DFT results

Calculations on CaY2Be2P4ON10 [P4bm] with an estimate of Ce³⁺'s light (PBEsol ΔSCF and a learned potential's force constants) yield a predicted Stokes shift ΔS of the Ce³⁺ activator of 0.23 eV and a predicted full width at half maximum of each of the two Ce³⁺ emission sub-bands at room temperature of 213 meV. Calculations on CaMgW2O8 [P21/c] with an estimate of Ce³⁺'s light (PBEsol ΔSCF and a learned potential's force constants) yield a predicted Stokes shift ΔS of the Ce³⁺ activator of 0.51 eV and a predicted full width at half maximum of each of the two Ce³⁺ emission sub-bands at room temperature of 294 meV. Calculations on rhombohedral NaGdS₂ [R3̄m, no. 166] with an estimate of Ce³⁺'s light (PBEsol ΔSCF and a learned potential's force constants) yield a predicted Stokes shift ΔS of the Ce³⁺ activator of 0.22 eV and a predicted full width at half maximum of each of the two Ce³⁺ emission sub-bands at room temperature of 189 meV. Calculations on orthorhombic Lu(SeO₃)Cl [Pnma, no. 62] with an estimate of Ce³⁺'s light (r²SCAN+U ΔSCF and a learned potential's force constants) yield a predicted Stokes shift ΔS of the Ce³⁺ activator of 0.22 eV and a predicted full width at half maximum of each of the two Ce³⁺ emission sub-bands at room temperature of 202 meV. Calculations on Ca5ZnO6 [C2/m] with an estimate of Ce³⁺'s light (r²SCAN+U ΔSCF and a learned potential's force constants) yield a predicted Stokes shift ΔS of the Ce³⁺ activator of 0.25 eV and a predicted full width at half maximum of each of the two Ce³⁺ emission sub-bands at room temperature of 210 meV. With an estimate of Ce³⁺'s light (PBEsol ΔSCF and a learned potential's force constants), we obtain for tetragonal LiBaGa₂AlN₄ [I4/m, no. 87] a predicted Stokes shift ΔS of the Ce³⁺ activator of 0.13 eV and a predicted full width at half maximum of each of the two Ce³⁺ emission sub-bands at room temperature of 150 meV. With an estimate of Ce³⁺'s light (PBEsol ΔSCF and a learned potential's force constants), we obtain for monoclinic NaBa₂SrCaB₃N₆ [C2/m, no. 12] (site: Sr) a predicted Stokes shift ΔS of the Ce³⁺ activator of 0.29 eV and a predicted full width at half maximum of each of the two Ce³⁺ emission sub-bands at room temperature of 223 meV. Calculations on NaLi2SrCaPN4 [P21] (site: Sr) with an estimate of Ce³⁺'s light (r²SCAN+U ΔSCF and a learned potential's force constants) yield a predicted Stokes shift ΔS of the Ce³⁺ activator of 0.37 eV and a predicted full width at half maximum of each of the two Ce³⁺ emission sub-bands at room temperature of 247 meV. Calculations on trigonal Li₂BaTe₂ [P3̄m1, no. 164] with an estimate of Ce³⁺'s light (PBEsol ΔSCF and a learned potential's force constants) yield a predicted Stokes shift ΔS of the Ce³⁺ activator of 0.16 eV and a predicted full width at half maximum of each of the two Ce³⁺ emission sub-bands at room temperature of 154 meV.